Calculated properties

F6MnPbZn (P-31c) by r²SCAN+U -> VBM offset between the two spin channels 1.32 eV, fully spin-polarised energy range at the bottom of the conduction band 0.21 eV
hexagonal MoS2(0001)/hexagonal MoTe2(0001) heterojunction by r²SCAN+rVV10 with HSE06 band edges -> ΔEv (film relative to the substrate) -0.322 eV, ΔEc (film relative to the substrate) -0.0840 eV; vs experiment: the interface of MoTe2 with MoS2: valence band offset = 0.9 eV (in size, atomically thin van der Waals heterostructure, XPS and UV-Vis absorption), conduction band offset = 0.46 eV (in size, atomically thin van der Waals heterostructure, XPS and UV-Vis absorption)
MnSn(BO3)2 (R-3), (01-12) surface, ending in half a plane of O over half a plane of B2O2, half a plane of O and MnSn by r²SCAN+U -> theoretical surface bandgap Eg 2.89 eV
NaLiPo (P4/nmm), neutral Na-on-Li antisite, 24-atom cell, from the pure elements by HSE06 (remark: doubtful: it includes the strain energy of another functional's geometry) -> energy of formation 0.5 eV
MgAl2GeO6 (C2/c) by r2SCAN -> E_above_hull 116 meV per atom, E_coh per atom 5.70 eV per atom, mass per unit volume 3.67 g cm⁻³
a-TiO2, Au-on-Ti substitution, site average by HSE06 (remark: this method failed its lab check; a learned potential made the glass) -> (-1/-3) CTL above the VBM 2.65 eV, (-1/-3) CTL below the CBM 1.59 eV
AgO8ScTe2 (Cmmm) by r2SCAN -> interband part of Im ε(ω) at a photon energy of 0.5 eV 0.66, interband part of Im ε(ω) at a photon energy of 0.75 eV 0.81, interband part of Im ε(ω) at a photon energy of 1 eV 2.2, interband part of Im ε(ω) at a photon energy of 1.25 eV 3.4, interband part of Im ε(ω) at a photon energy of 1.5 eV 3.1, interband part of Im ε(ω) at a photon energy of 2 eV 2.2
AlSb (F-43m) by r2SCAN -> mean static relative permittivity εs 11.4, average polar phonon energy 42 meV, mean phonon energy 25 meV; vs experiment: static permittivity = 12.04